{"compound": "Al3 Ca2 Mg1", "space_group": "R3̄m, rhombohedral", "system": "pH: 7", "method": "a Pourbaix diagram (r2SCAN, with tabulated energies of ions and oxides)", "ΔG_pbx (pH 7, 0 V) [eV atom⁻¹]": 4.46, "proportion of atoms other than O and H forming aqueous or gaseous species at 0 V and pH 7 [%]": 50}
{"compound": "LiCaCd", "space_group": "Imm2", "system": "pH: 7", "method": "a Pourbaix diagram (r2SCAN, with tabulated energies of ions and oxides)", "ΔG_pbx (pH 7, 0 V) [eV atom⁻¹]": 2.62, "proportion of atoms other than O and H forming aqueous or gaseous species at 0 V and pH 7 [%]": 100, "Pilling–Bedworth ratio for the O-containing solids formed at pH 7 and 0 V": 0.0}